PBEsol run on CaMgO₂ (calcium magnesium oxide) (P4/nmm, #129) (remark: without LO-TO splitting) finished: top zone-centre optical mode = 676 1/cm
r2SCAN-L run on C11b Cr₂Al (I4/mmm, #139), Cr-site Re (Re_Cr), 1 out of 18 finished: substitution energy E_sub = -0.3 eV
LDA run on MgNi5Te6 (P-31m) finished: density of states within about 0.4 eV of the Fermi energy = 0.624 states/eV per atom
HSE06+D3(BJ) run on Ta₄MoS₃Se₇ (Cm, #8) finished: density of states within about 0.4 eV of the Fermi energy = 0.438 states/eV per atom
r2SCAN run on ordered W₀.₅Mo₀.₅ (Cm, #8) finished: C46 = 0.4 GPa
r2SCAN run on L12 VPt₃, (001)-plane biaxial strain: +3%, cell clamped out of plane finished: net spin moment = 0.4 μB/atom [measured: unstrained VPt3 (Cu3Au type, Pm-3m): saturation moment per atom = 0.0253 μB (atomically ordered)]
r2SCAN+rVV10 run on ordered In₁.₅Al₀.₅O₃ (11-20) surface (P-6m2, #187), thickness t = 5.1 Å finished: surface electron affinity χ = 4.5 eV
r2SCAN+rVV10 run on Ba-Sr-Pd compound BaSr₃Pd (Cmmm, #65) finished: resistivity–mean free path product along the worst axis = 64.4 ×10⁻¹⁶ Ω m²
r2SCAN+rVV10 run on RbCrSnTe₃ (rubidium chromium tin telluride) (P2₁/m, #11) finished: energy separation between the spin-up and spin-down valence band maxima = 0.08 eV, energy of the other spin channel's band edge above the conduction band minimum = 0.85 eV
HSE06 run on TiO₂ glass, electrons trapped by the film itself, site average (remark: this method failed its lab check; a learned potential made the glass; often metastable) finished: (-1/-2) double acceptor level above the valence band = 4.24 eV, (-1/-2) double acceptor level below the conduction band = 0.00 eV
HSE06 run on Al₂O₃ glass, Al-site Au (Au_Al), site average (remark: this method failed its lab check; a learned potential made the glass) finished: (0/-1) acceptor level above the valence band = 2.41 eV, (0/-1) acceptor level below the conduction band = 3.06 eV, (-1/-2) double acceptor level above the valence band = 2.88 eV, (-1/-2) double acceptor level below the conduction band = 2.58 eV, (0/-2) transition level above the valence band = 2.64 eV, (0/-2) transition level below the conduction band = 2.82 eV
HSE06+BSE run on Y₂CuAgO₄ (yttrium copper silver oxide) (P-3m1, #164), superlattice with a 2 + 2 repeat finished: refractive index at 589 nm including excitonic effects = 2.300
r2SCAN run on Sc₃As (scandium arsenide) (I-4, #82) finished: net spin moment = 0.0 μB/atom
r2SCAN run on La-Au-Zn-Ga compound La₂Au₄Zn₃Ga (P-4m2, #115) finished: resistivity–mean free path product along the worst axis = 28.3 ×10⁻¹⁶ Ω m²
r2SCAN run on Hf-Nb-Au compound Hf₂Nb₂Au (I4/mmm, #139) finished: real part of the dielectric constant at a wavelength of 633 nm = 0.62, imaginary part of the relative permittivity at 633 nm = 25
SCAN+rVV10 run on Au-Cu-Al compound Au₄CuAl (Cmmm, #65) (remark: doubtful: it includes the strain energy of another functional's geometry) finished: ΔHf = -0.3 eV per atom
r2SCAN run on Na2S (Pnma) finished: ΔHf = -1.2 eV per atom [measured: Na2S (Fm-3m): formation enthalpy = -365 kJ/mol, or -1.26 eV/atom (298 K, thermochemical tables)]
r2SCAN run on Sr-Mg-In compound Sr₂Mg₃In (R-3m, #166) finished: Sr-4d N(EF) per eV per Sr atom = 0.93, In-5s N(EF) per eV per In atom = 0.043, In-5p N(EF) per eV per In atom = 0.60
r2SCAN+rVV10 run on LaI (P63/mmc) finished: lanthanum 5d occupation number per atom = 2.5, lanthanum 5d band centre (filled states only, Fermi level at zero) = -2.16 eV, lanthanum 4f band centre (filled states only, Fermi level at zero) = -2.19 eV, iodine 5p occupation number per atom = 5.0, iodine 5p band centre (filled states only, Fermi level at zero) = -5.28 eV
PBEsol run on Sr2NiCuP2 (P-6m2), neutral P interstitial, 24-atom cell finished: density of states within about 0.4 eV of the Fermi energy = 0.314 states/eV per atom
r2SCAN+rVV10 run on Cs₆HCl₃F₂ (C2/m, #12) finished: electron density-of-states effective mass = 1.6 m_0, electron effective density of states (Nc) at 300 K = 5e+19 cm⁻³, energy offset of the second conduction band from the first = 0.27 eV, mh = 15 m_0, valence-band density-of-states effective mass = 15 m_0, VB effective density of states at 300 K = 1.5e+21 cm⁻³
r2SCAN+rVV10 run on eulytite-type Bi₄Ge₃O₁₂(110)/trigonal SrMg₂N₂(10-11) finished: shortest nearest-neighbor distance across the interface = 1.84 Å
r2SCAN run on TbB₃O₆ (Pbcn, #60) finished: electron band mass = 1.10 m_0
r2SCAN run on Zr-Mo-Al compound Zr₃MoAl₈ (R3m, #160) finished: bare Drude plasma energy = 3.04 eV, energy of the lowest-lying plasmon = 16.93 eV, solar absorptance of an opaque sample = 44 %, light transmittance τv of a 10 nm layer = 19 %, spectral extent of optical hyperbolicity = 0.00 eV, interband ε2 averaged over 800–2500 nm = 38